{"compound": "orthorhombic CaCl2", "space_group": "Pnnm, No. 58", "method": "r2SCAN meta-GGA", "lowest optical phonon at the zone centre (negative if imaginary) [cm⁻¹]": 47.41, "mean linear thermal expansion coefficient at 300 K [10⁻⁶/K]": 19.10, "mean Grüneisen parameter at 300 K": 0.999, "heat capacity at constant pressure at 300 K [J/(mol K)]": 71.91, "entropy at 298.15 K [J/(mol K)]": 108.45, "measured": "linear thermal expansion coefficient 22.3 10⁻⁶/K (300 to 463 K), heat capacity 72.61 J/(mol K) (orthorhombic C35, 298 K), standard entropy 108.4 J/(mol K) (298.15 K, evaluated compilation)"}